Computed values

compound & symmetry & system & functional & remark & result & lab value \\
\hline
GeSiO₄ (100) surface & Pmn2₁ & 6.9 Å slab & PBE0@PBE & - & calculated VBM–CBM gap 3.85 eV & - \\
LaWN3 & Pna21 & - & r²SCAN+rVV10 & - & total magnetic moment per atom 0.00 μB per atom & - \\
ThCr2Si2-type Ru₂BaAs₂ & I4/mmm & Sb substituting for As, substituted fraction x = 1/10 & DFT (r2SCAN) & - & cell parameter a 4.189 Å; lattice parameter c 12.44 Å; average distance from the dopant site to its 4 nearest neighbors 2.566 Å; relative change in volume per atom 1.603 % & - \\
AlGaSb₂ & Cm & under uniaxial strain of +1.2% in the [100] direction & DFT (PBE) & doubtful & average electron effective mass 0.05 m₀ & - \\
AlPt₃Na & P6/mmm & under uniaxial strain of +1% in the [0001] direction & PET-OMAD-S (machine-learned potential) & - & volume per atom 16.9 Å³/atom & - \\
LaCl & P63/mmc & - & linear response in PBEsol & - & electron-phonon coupling constant λ 0.28 & - \\
zincblende BAs & - & - & DFT (PBEsol) & - & polycrystalline shear modulus in the Voigt-Reuss-Hill approximation 129.0 GPa; VRH Young's modulus 295.8 GPa; elastic constant C11 276.7 GPa; elastic constant C12 70.60 GPa; elastic constant C44 150.0 GPa & shear modulus = 128 GPa (zinc blende, single crystal, from measured elastic constants), Young's modulus = 388 GPa (cubic, single crystal), C11 = 285 GPa (zinc blende, single crystal, surface acoustic waves and picosecond ultrasonics), C12 = 76 GPa (single crystal, 295 K, picosecond interferometry), C44 = 173 GPa (single crystal, 295 K, picosecond interferometry) \\
GaAs containing 10^17 Zn atoms/cm³, grown at 800 °C and anion richness 0 (0 = anion-poor, 1 = anion-rich) & - & - & HSE (33% exact exchange) defect energies with PBEsol corrections in mass action & - & log10 of the hole concentration in cm⁻³ 16.98 & - \\
Rb2Pd3S4 & Fmmm & - & DFT (PBE) & - & D_calc 4.38 g/cm3; energy relative to competing phases -84 meV/atom; cohesion energy 3.52 eV/atom & - \\
Sr₃PO₄N & Cc & - & an estimate of Eu²⁺'s light (r²SCAN+U ΔSCF and a learned potential's force constants) & - & estimated energy difference between the Eu(II) absorption and emission maxima 0.28 eV; estimated Eu(II) PL linewidth at T = 300 K 217 meV & - \\
defect chalcopyrite Ga₂CdTe₄ & - & - & r²SCAN+rVV10 & - & volume per atom 32.0 Å³/atom & volume = 31.32 Å³/atom (diffraction) \\
PbY2O2 & I4/mmm & - & DFT (r2SCAN) & - & current spin polarization P (majority minus minority) 0.0 % & - \\
ZrNi₂Te₂ & I4̄2d & - & DFT (r2SCAN) & - & D_calc 7.22 g/cm3; cohesion energy 4.55 eV/atom & - \\
Ni₂CoSc₃Sb₃ & I4̄m2 & - & DFT (r2SCAN) & - & D_calc 6.65 g/cm3; energy relative to competing phases 39 meV/atom; cohesion energy 4.62 eV/atom; D(E_F) 0.37 per eV per atom & - \\
In2Te3 & R-3m & sheet, 2 layers & PBE+D4 & - & cleavage energy 0.54 J/m² & - \\
CrMo & Pm3̄m & - & DFT (PBE) & - & ΔH_f 0.06 eV/atom & - \\